* Cu5Ni6Ta (P2/m): r²SCAN ΔE_hull 79 meV per atom, cohesive energy 4.65 eV/atom, DOS at E_F 0.42 per eV per atom, band-structure Sommerfeld coefficient γ_band 12.0 mJ/(mol K²), crystallographic density D_x 10.33 g cm⁻³, ΔH_f (incl. SOC) -0.036 eV/atom
* La3P (Pnma): r2SCAN+rVV10 ΔE_hull 31 meV per atom, cohesive energy 4.94 eV/atom, DOS at E_F 0.78 per eV per atom, band-structure Sommerfeld coefficient γ_band 7.36 mJ/(mol K²), crystallographic density D_x 6.35 g cm⁻³
* CuPt2Si2Sr (P-3m1): r²SCAN ΔE_hull 46 meV per atom, cohesive energy 5.19 eV/atom, DOS at E_F 0.31 per eV per atom, band-structure Sommerfeld coefficient γ_band 4.44 mJ/(mol K²), crystallographic density D_x 9.10 g cm⁻³, ΔH_f (incl. SOC) -0.774 eV/atom
* GeLiNdO4 (Pbcn): r²SCAN heat capacity C_v at 50 K 17.5 J/(mol K), heat capacity C_v at 100 K 51.1 J/(mol K), heat capacity C_v at 200 K 102.9 J/(mol K), heat capacity C_v at 298 K 130.9 J/(mol K), heat capacity C_v at 600 K 161.0 J/(mol K), heat capacity C_v at 1000 K 169.4 J/(mol K)
* Ni2ZnGe2 (P-3m1): r²SCAN ΔE_hull 26 meV per atom, cohesive energy 3.91 eV/atom, DOS at E_F 0.23 per eV per atom, band-structure Sommerfeld coefficient γ_band 2.70 mJ/(mol K²), crystallographic density D_x 7.95 g cm⁻³
* MoP (molybdenum monophosphide) (P-6m2), +2% (11-20) biaxial strain, out-of-plane dimension fixed: PBEsol+DMFT Sommerfeld coefficient γ 2.126 mJ/(mol K²); vs lab value: MoP (P-6m2): Sommerfeld coefficient = 2.38 mJ/(mol K²) (from the heat capacity, on a single crystal)
* Ge12Ni19 (C2): r2SCAN, harmonic phonon entropy at 298 K calculated with r2SCAN 986 J/(mol K), highest zone-centre mode frequency from r²SCAN, neglecting LO–TO splitting 326 cm^-1, frequency of the leading phonon instability in r²SCAN (negative, 0 if no mode is unstable) 0 cm^-1, min ω_opt(Γ) (r2SCAN, < 0 if imaginary) 35 cm^-1, avg. phonon freq. (DFT, r2SCAN) 180 cm^-1, r2SCAN-calculated energy of zero-point motion 33.5 meV per atom
* Ru2SbZn (Fm-3m): r²SCAN ΔE_hull 50 meV per atom, cohesive energy 4.28 eV/atom, DOS at E_F 0.30 per eV per atom, band-structure Sommerfeld coefficient γ_band 2.88 mJ/(mol K²), crystallographic density D_x 10.93 g cm⁻³, ΔH_f (incl. SOC) -0.119 eV/atom
* Al7Ba2Cd (P-4m2): r²SCAN ΔE_hull 5 meV per atom, cohesive energy 3.31 eV/atom, DOS at E_F 0.25 per eV per atom, band-structure Sommerfeld coefficient γ_band 5.9 mJ/(mol K²), crystallographic density D_x 3.97 g cm⁻³
* Au2Ga2Pt3 (R-3m): r²SCAN ΔE_hull 108 meV per atom, cohesive energy 4.57 eV/atom, DOS at E_F 0.40 per eV per atom, band-structure Sommerfeld coefficient γ_band 6.65 mJ/(mol K²), crystallographic density D_x 16.05 g cm⁻³, ΔH_f (incl. SOC) -0.319 eV/atom
* C3NO2Ti6 (C2/m): r²SCAN ΔE_hull 0.0 meV per atom, cohesive energy 6.93 eV/atom, DOS at E_F 0.31 per eV per atom, band-structure Sommerfeld coefficient γ_band 8.6 mJ/(mol K²), crystallographic density D_x 5.15 g cm⁻³
* CrSe8Ti4 (R-3m): r²SCAN ΔE_hull 50 meV per atom, cohesive energy 4.47 eV/atom, DOS at E_F 0.47 per eV per atom, band-structure Sommerfeld coefficient γ_band 14.3 mJ/(mol K²), crystallographic density D_x 5.10 g cm⁻³
* Li3O2 (P6_3/mmc), element: O: harmonic phonons (r2SCAN, with PBEsol's Born charges) r2SCAN-calculated energy of zero-point motion 72.5 meV per atom, phonon entropy at 298 K calculated with r2SCAN 76.0 J/(mol K), r²SCAN-calculated harmonic lattice heat capacity C_v at 298 K 92.0 J/(mol K), average vibrational frequency of O (r2SCAN) 330 cm^-1, mean force constant of O (r2SCAN) 120 N/m
* Ir3Np2Rh3 (Pmmm): r²SCAN ΔE_hull 10 meV per atom, cohesive energy 6.35 eV/atom, DOS at E_F 0.92 per eV per atom, band-structure Sommerfeld coefficient γ_band 17.36 mJ/(mol K²), crystallographic density D_x 17.23 g cm⁻³, ΔH_f (incl. SOC) -0.562 eV/atom
* Ag3SSe3V (R3m): r2SCAN+rVV10 heat capacity C_v at 50 K 76.0 J/(mol K), heat capacity C_v at 100 K 130.4 J/(mol K), heat capacity C_v at 200 K 173.6 J/(mol K), heat capacity C_v at 298 K 187.2 J/(mol K), heat capacity C_v at 600 K 196.0 J/(mol K), heat capacity C_v at 1000 K 198.4 J/(mol K)
* MgSe (magnesium selenide) (P-43m): r2SCAN, harmonic ratio of the frequencies just above and just below the lowest phonon gap in r2SCAN (1 for a gapless spectrum) 1.18, r2SCAN-calculated energy of zero-point motion 35.6 meV per atom, phonon entropy at 298 K calculated with r2SCAN 65.0 J/(mol K); vs lab value: MgSe (phase not stated): standard entropy = 62.8 J/(mol K) (298 K)
* AlCaZn (Imm2): r²SCAN ΔE_hull 0.0 meV per atom, cohesive energy 2.72 eV/atom, DOS at E_F 0.37 per eV per atom, band-structure Sommerfeld coefficient γ_band 2.58 mJ/(mol K²), crystallographic density D_x 3.40 g cm⁻³
* MgCrRh14 (P4/mmm): r²SCAN ΔE_hull 25 meV per atom, cohesive energy 5.17 eV/atom, DOS at E_F 1.03 per eV per atom, band-structure Sommerfeld coefficient γ_band 39.0 mJ/(mol K²), crystallographic density D_x 11.41 g cm⁻³
* MnB4 (manganese tetraboride) (Pnnm): PBEsol+DMFT Sommerfeld coefficient γ 8.950 mJ/(mol K²)
* Al6Co2Ir3Ni (Pm): PBEsol+DMFT Sommerfeld coefficient γ 20.71 mJ/(mol K²)
* Ge4MgNi15 (P4/mmm): r²SCAN ΔE_hull 23 meV per atom, cohesive energy 4.55 eV/atom, DOS at E_F 0.55 per eV per atom, band-structure Sommerfeld coefficient γ_band 26.0 mJ/(mol K²), crystallographic density D_x 8.89 g cm⁻³
* Se4TaV (P2/m): PBEsol+DMFT Sommerfeld coefficient γ 25.086 mJ/(mol K²)
* HO7P2Tl (P2_1/c): r²SCAN heat capacity C_v at 50 K 41 J/(mol K), heat capacity C_v at 100 K 79 J/(mol K), heat capacity C_v at 200 K 133 J/(mol K), heat capacity C_v at 298 K 169 J/(mol K), heat capacity C_v at 600 K 227 J/(mol K), heat capacity C_v at 1000 K 251 J/(mol K)
* C3Cr4Zn3Zr2 (C2/c): r²SCAN ΔE_hull 34 meV per atom, cohesive energy 4.73 eV/atom, DOS at E_F 0.41 per eV per atom, band-structure Sommerfeld coefficient γ_band 11.5 mJ/(mol K²), crystallographic density D_x 6.83 g cm⁻³